Computed values

Q: What does GGA-PBEsol give for Li8Se3O [Pm-3m] (remark: doubtful: the cell and its end members may not have kept one structure)?
A: The alloy formation enthalpy from the Fm-3m parent compounds Li2O and Li2Se is 112.0 meV atom⁻¹.

Q: What does rSCAN give for β-Li3N [P63/mmc]?
A: The calculated band gap is 1.8 eV.
In the lab, Li3N (hexagonal alpha-Li3N, P6/mmm) shows a band gap of 2.18 eV (single crystal, optical measurement).

Q: What does r²SCAN give for UTcB4 (uranium technetium boride) [Cmmm]?
A: The D_calc is 10.23 g/cm³ and the cohesive energy per atom is 6.70 eV per atom.

Task: estimate the r²SCAN result for the V-Ir-Be compound VIr2Be [Fm-3m].
Answer: D_calc 14.75 g/cm³, cohesive energy per atom 6.23 eV per atom and DOS at E_F 0.78 per eV per atom

Task: estimate the HSE result for InGeTe3 [R-3].
Answer: calculated band gap 1.2 eV

Q: What does r2SCAN+rVV10 give for Pb2(NO3)F3 [Cm]?
A: The cell volume per atom is 14 Å^3/atom.

Q: What does r2SCAN+rVV10 give for TlPb3F9 (thallium lead fluoride) [R-3]?
A: The E_form is -2.4 eV per atom.

Task: estimate the PBE+U result for Mg3CoO4 (magnesium cobalt oxide) [Pm-3m].
Answer: E_form -2.5 eV per atom

Task: estimate the r2SCAN+rVV10 result for AgBiOS [Pcca].
Answer: D_calc 8.51 g/cm³, energy relative to the most stable decomposition products -8 meV atom⁻¹ and cohesive energy per atom 3.67 eV per atom

Q: What does r2SCAN+rVV10 give for OsOF5 [Pnma] (remark: the magnetic order is undecided)?
A: The magnetic moment is 0.1 μ_B/atom.

Task: estimate the r²SCAN result for Lu2Mn3Al [R-3m].
Answer: maximum atomic magnetic moment μ_max 3.73 Bohr magnetons, μ_0M 0.00 T, abs(P(E_F)) 0.0 % and energy advantage of parallel spin alignment over the best alternative arrangement -144 meV per magnetic atom

Task: estimate the r²SCAN result for Ag2MoO3(TeO3) [R3].
Answer: magnetic moment 0.0 μ_B/atom